r2SCAN meta-GGA predicts that Co3Ni4 (Cmcm) has a V/N of 10.6 Å^3/atom.
DFT (PBEsol) predicts that B2 Ga1 O4 S2 Sr1 (P-1) has a V/N of 13.6 Å^3/atom.
r2SCAN meta-GGA predicts that B3 Co10 W1 (Fm-3m) has a V/N of 9.9 Å^3/atom.
r2SCAN meta-GGA gives H1 O2 Ru1 (P21/c) a V/N of 8.2 Å^3/atom.
SOGGA predicts that CoCu2Sn2 (P-6m2) has a V/N of 15.7 Å^3/atom.
r2SCAN meta-GGA gives La1 Mg2 Mn1 N4 (Pmn21) a V/N of 13.8 Å^3/atom.
Experimentally, Ca3GeO (Pm-3m) at ambient pressure has a volume of 21.14 Å³/atom (diffraction). MACE-MPA-0 (machine-learned potential) predicts that cubic antiperovskite Ca3GeO (2 GPa) has a V/N of 21.2 Å^3/atom.
r2SCAN meta-GGA gives Fe1 Ir2 Rh1 (Pmm2) a V/N of 13.7 Å^3/atom.
r2SCAN+D3(BJ) gives Hf1 Se7 Te1 W3 (P3m1) a V/N of 22.1 Å^3/atom.
In experiments on O12 Sc6 W1 (R-3), the volume is 11.66 Å³/atom (diffraction). DFT-LDA predicts that O12 Sc6 W1 (R-3) has a V/N of 10.9 Å^3/atom.
In the lab, DyVO4 (I41/amd) shows a volume of 13.42 Å³/atom (diffraction). DFT (PBE) predicts that zircon dysprosium orthovanadate has a V/N of 13.6 Å^3/atom.
rVV10 predicts that Br2 Cl2 In2 Pb1 (C2/m) (-2.4% biaxial strain parallel to (001)) has a V/N of 33.3 Å^3/atom.
r2SCAN meta-GGA predicts that Pt1 Y2 Zn1 (P21/m) has a V/N of 22.6 Å^3/atom.
PET-OMat-S (machine-learned potential) gives MnFe2Al (Fm-3m) (remark: not the ground state) a V/N of 11.5 Å^3/atom.
r2SCAN meta-GGA gives Ca1 Ir1 O6 V1 (C2/c) a V/N of 12.3 Å^3/atom.
rMS-RPBEl gives Rb1 Sc2 Se4 Tl1 (P-6m2) a V/N of 27.9 Å^3/atom.
r2SCAN meta-GGA predicts that a random alloy of Nb3Te0.5Pt0.5 (Pm-3n) has a V/N of 17.8 Å^3/atom.
Measurements on unstrained SrTa2O6 (Pnma) find a volume of 13.12 Å³/atom (diffraction). r2SCAN meta-GGA gives SrTa2O6 (C2/m) (+1.5% biaxial strain in the (100) plane) a V/N of 15.1 Å^3/atom.
r2SCAN meta-GGA predicts that B12 Na1 (Fm-3m) has a V/N of 8.0 Å^3/atom.
MACE-MPA-0 (machine-learned potential) predicts that Hg1 Te5 Zn4 (R3m) (+1.5% axial strain in the [1-100] direction) has a V/N of 31.4 Å^3/atom.
HISS predicts that Ca1 Mg1 P2 Sr1 (Cmc21) has a V/N of 24.8 Å^3/atom.
r2SCAN meta-GGA gives Ag2 Al1 Sr8 (Cm) a V/N of 41.8 Å^3/atom.
r2SCAN meta-GGA gives MgPd2Cu (Fm-3m) a V/N of 14.2 Å^3/atom.
r2SCAN+U predicts that Ga1 O2 V1 (C2/m) has a V/N of 11.5 Å^3/atom.